Simulation summary

r2SCAN+rVV10 shifted to the HSE06 gap run on CsCoScSe3 (No. 63) finished: refractive index at 589 nm (along a) = 3.39, refractive index at 589 nm (along b) = 2.36, refractive index at 589 nm (along c) = 3.10
r2SCAN+rVV10 shifted to the HSE06 gap run on CsCuHgSe2 (Cmme) finished: refractive index at 589 nm (along a) = 2.72, refractive index at 589 nm (along b) = 2.61, refractive index at 589 nm (along c) = 2.74
r2SCAN+rVV10 shifted to the HSE06 gap run on RbAuCl4 (No. 15) finished: refractive index at 589 nm (at 8° from c) = 1.93, refractive index at 589 nm (along b) = 2.01, refractive index at 589 nm (nearly perpendicular to the bc plane) = 2.13; vs experimental value: refractive index = 1.902 (at 589 nm, greatest principal value)
r2SCAN+U shifted to the HSE06 gap run on Mn3Fe4V6O24 (No. 2) finished: refractive index at 589 nm (at 31° from c) = 2.29, refractive index at 589 nm (at 15° from a) = 2.35, refractive index at 589 nm (nearly perpendicular to the ac plane) = 2.40
r2SCAN+U shifted to the HSE06 gap run on LiVCl3 (No. 12) finished: refractive index at 589 nm (nearly perpendicular to the ab plane) = 1.75, refractive index at 589 nm (along b) = 1.77, refractive index at 589 nm (at 3° from a) = 1.78
r2SCAN shifted to the HSE06 gap with spin–orbit coupling run on Bi2CdS4 (No. 12) finished: refractive index at 589 nm (at 10° from c) = 4.05, refractive index at 589 nm (at 36° from a) = 4.19, refractive index at 589 nm (along b) = 4.56
r2SCAN shifted to the HSE06 gap run on Mg2GeO4 (Imma) finished: refractive index at 589 nm (along a) = 1.74, refractive index at 589 nm (along b) = 1.78, refractive index at 589 nm (along c) = 1.77; vs experimental value: Mg2GeO4 (Fd-3m): refractive index = 1.769 (powder, at 589 nm, grain immersion in white light); Mg2GeO4 (spinel, Fd-3m): refractive index = 1.768 (at 589 nm)
r2SCAN+rVV10 shifted to the HSE06 gap run on C15H17FN2O2 (No. 2) finished: refractive index at 589 nm (at 27° from b) = 1.56, refractive index at 589 nm (at 34° from a) = 1.90, refractive index at 589 nm (at 49° from c) = 1.93
r2SCAN+rVV10 shifted to the HSE06 gap run on C16H8Cl2N2O2S2 (No. 2) finished: refractive index at 589 nm (nearly perpendicular to the bc plane) = 1.48, refractive index at 589 nm (at 38° from b) = 2.06, refractive index at 589 nm (at 36° from c) = 2.55
r2SCAN+rVV10 shifted to the HSE06 gap run on W3MoTe4Se4 (No. 156) finished: refractive index at 589 nm (across c) = 4.67, refractive index at 589 nm (along c) = 3.71
r2SCAN+U shifted to the HSE06 gap run on Cr8O21 (No. 2) finished: refractive index at 589 nm (at 34° from b) = 2.35, refractive index at 589 nm (at 24° from c) = 2.41, refractive index at 589 nm (at 15° from a) = 2.44
r2SCAN+U shifted to the HSE06 gap run on CaMn(PO4)2 (No. 147) finished: refractive index at 589 nm (across c) = 2.04, refractive index at 589 nm (along c) = 2.12